Calculated properties

compound & symmetry & case & experiment & functional & mean atomic volume [A^3/atom] \\
\hline
Sn$_3$Gd & P4/mmm & under uniaxial strain of -1% in the [110] direction & unstrained Sn3Gd (Pm-3m): volume 25.46 Å³/atom (diffraction) & CHGNet 0.3.0 (machine-learned potential) & 26 \\
ordered RbHg$_{0.5}$Cd$_{0.5}$Br$_3$ & C2/m & - & - & r2SCAN+rVV10 & 32 \\
Ca3AuSn3Ge2 & P-62m & - & - & r²SCAN & 25 \\
ordered In$_{0.25}$Ga$_{0.5}$Al$_{0.25}$As$_{0.25}$Sb$_{0.75}$ & Cm & - & - & GGA-PBEsol & 29 \\
Al$_4$In$_2$CdLa & P4/mmm & under uniaxial strain of +1.5% in the [110] direction & - & SevenNet-0 (machine-learned potential) & 24 \\
CdHf$_2$ & I4/mmm & - & - & r²SCAN & 22 \\
Al$_2$BaC$_2$ & I4/mmm & - & - & r²SCAN & 16 \\
La2PdCuSi2 & P-6m2 & - & - & r²SCAN & 22 \\